With PBEsol, we obtain for Ba2Ag5BiSe5S in Cm a volume of 24.6 A^3/atom.

With PBEsol, we obtain for orthorhombic IrNiGe2 in Pmc2_1 ((1,1) superlattice) a volume of 14.3 A^3/atom.

As measured, unstrained CdS (P63mc) has a volume of 25.12 Å³/atom (diffraction). With r2SCAN, we obtain for wurtzite CdS in P6_3mc (ε_[11-20] = +2%, uniaxial) a volume of 25.6 A^3/atom.

With r2SCAN, we obtain for orthorhombic Zn2AuAg5 in Pbam a volume of 16.5 A^3/atom.

Experimentally, Cu4Ti3 (I4/mmm) has a volume of 13.86 Å³/atom (diffraction). Calculations on tetragonal Cu4Ti3 in I4/mmm with r2SCAN yield a volume of 13.7 A^3/atom.

With HSE06, we obtain for rhombohedral ZnCd3Se4 in R3m (pressurized to 2 GPa) a volume of 26.5 A^3/atom.

Measurements on GaMgPr (P-62m) find a volume of 24.39 Å³/atom (diffraction). Calculations on hexagonal GaMgPr in P-62m with r2SCAN yield a volume of 24.7 A^3/atom.

Calculations on tetragonal Zn5In in P4/mmm with LAK yield a volume of 17.4 A^3/atom.